Calculated properties

Q: What does LDA give for Al1 Ge1 O1 Sc1 [No. 166]?
A: The theoretical band gap is 0.0 eV.

Q: What does r²SCAN give for Ba2SnBrF5 [P4mm]?
A: The theoretical band gap is 4.9 eV.

Q: What does HSE06 give for B1 Be2 Cl2 Li1 O3 [No. 146]?
A: The theoretical band gap is 6.4 eV.

Q: What does HSE06 give for InAlSiS4 [I-4]?
A: The theoretical band gap is 3.3 eV.

Q: What does HSE06 give for thallium arsenic selenide [No. 160]?
A: The theoretical band gap is 1.0 eV.
As measured, it has a band gap of 1.3 eV.

Task: estimate the r²SCAN+U result for MgV3O4 [P4/mmm].
Answer: theoretical band gap 2.0 eV

Task: estimate the HSE06@PBE result for scheelite-type barium molybdate(VI).
Answer: theoretical band gap 5.9 eV
Experiment gives it an optical gap of 4.47 eV (scheelite, powder, ball-milled 30 min at 850 rpm, crystallite size 27 nm, UV-Vis absorption).

Task: estimate the TPSS result for Ga1 N3 Sc2 [No. 139].
Answer: theoretical band gap 0.5 eV

Task: estimate the AM05 result for half-Heusler MgCuSb [No. 216] ((001) biaxial strain, ε_∥ = +1.5%, ε_⊥ = 0).
Answer: theoretical band gap 0.0 eV

Q: What does HSE06 give for Al1 N2 Sc1 [No. 156]?
A: The theoretical band gap is 4.6 eV.

Task: estimate the HSE06+D3 result for Ca1 Ge2 K2 O12 Te2 [No. 12].
Answer: theoretical band gap 2.7 eV

Q: What does PBEsol+D3(BJ) give for Al1 Ga3 P4 [No. 121] (in the Ga3AlAs4 lattice)?
A: The theoretical band gap is 1.4 eV.

Task: estimate the B3LYP result for Al1 In1 P2 [No. 156] (biaxial ε_∥ = -1.5%, (0001) plane).
Answer: theoretical band gap 2.6 eV
Measurements on Al0.5In0.5P (alloy, F-43m) find a smallest direct gap of 2.69 eV (film, 5 K).

Q: What does r²SCAN give for Na1 O6 W2 [No. 123]?
A: The theoretical band gap is 0.0 eV.

Task: estimate the r²SCAN result for Li2 S4 Si1 Zn1 [No. 7].
Answer: theoretical band gap 4.0 eV
When Li2 S4 Si1 Zn1 (orthorhombic) is measured, the band gap is 3.9 eV.

Task: estimate the HSE06@PBE result for zinc-blende ZnSe [No. 216].
Answer: theoretical band gap 2.4 eV
In experiments on it, the band gap is 2.8 eV (cubic).

Task: estimate the r²SCAN result for N3 Nb2 Ta1 [No. 187].
Answer: theoretical band gap 0.0 eV

Task: estimate the HSE06 result for Be1 C1 Li2 O4 [No. 82].
Answer: theoretical band gap 9.1 eV

Task: estimate the DD-r²SCANH with spin-orbit coupling result for Ag3 K3 P2 [No. 166].
Answer: theoretical band gap 2.0 eV

Q: What does HSE06 give for Li3N [P6/mmm] (+2% biaxial strain in the (0001) plane, other dimensions held)?
A: The theoretical band gap is 1.9 eV.
Experimentally, unstrained Li3N (P6/mmm) has a band gap of 2.2 eV (300 K).

Q: What does PBE give for dilithium cyanamide [No. 139]?
A: The theoretical band gap is 3.8 eV.

Q: What does PBE0@PBE give for hexagonal zinc telluride [No. 186] (biaxial ε_∥ = -1.5%, (0001) plane)?
A: The theoretical band gap is 3.0 eV.
As measured, ZnTe (P63mc) has a band gap of 2.3 eV (nanostructure, micro-photoluminescence of single nanowires at room temperature).

Task: estimate the r²SCAN+U result for MnPd2F6 [P2].
Answer: theoretical band gap 1.3 eV

Q: What does rSCAN give for nickeline (NiAs) [P63/mmc]?
A: The theoretical band gap is 0.0 eV.
Measurements on NiAs (P63/mmc) find a band gap of 0 eV (niccolite, metallic, no gap).

Q: What does r²SCAN give for Ag1 La1 O1 Se1 [No. 166]?
A: The theoretical band gap is 1.6 eV.

Q: What does r²SCAN give for KRhTe2 [P-3m1]?
A: The theoretical band gap is 0.7 eV.

Task: estimate the r²SCAN result for B2 Mg3 N4 [No. 132].
Answer: theoretical band gap 2.7 eV

Q: What does HSE06 give for F6 Ge1 Na2 Sn1 [No. 160]?
A: The theoretical band gap is 5.5 eV.

Task: estimate the r²SCAN result for B3 Cd5 I1 O9 [No. 8].
Answer: theoretical band gap 2.1 eV

Task: estimate the r²SCAN result for Ga1 Ge1 Ni1 [No. 216].
Answer: theoretical band gap 0.0 eV

Task: estimate the PBEsol result for Al4 Ca1 Na1 [No. 216].
Answer: theoretical band gap 0.0 eV

Task: estimate the r²SCANh result for Mo1 O6 Sb2 [No. 7] (spin polarization neglected).
Answer: theoretical band gap 2.7 eV